First-principles data

compound	space group	case	experimental value	theory	remark	result
CaAl2Si2-type BaCd2As2	P-3m1	pressurized to 1 GPa	BaCd2As2 (P-3m1) at ambient pressure: band gap 0.73 eV (powder, photoluminescence)	HSE06 hybrid DFT	-	computed smallest direct gap 1.018 eV
CaCuTeF	P4/nmm	(001)-plane biaxial strain: -1.5%	-	PBEsol+SOC	-	computed smallest direct gap 1.649 eV
YbCuSb	P63mc	(11-20) surface, 8.9 Å film	-	r2SCAN meta-GGA	4f levels left out	computed smallest direct gap 0.500 eV
SbGaS2Se	Cmc21	-	-	HSE06+D3(BJ)	-	computed smallest direct gap 2.309 eV; median energy of the optical transitions 5.041 eV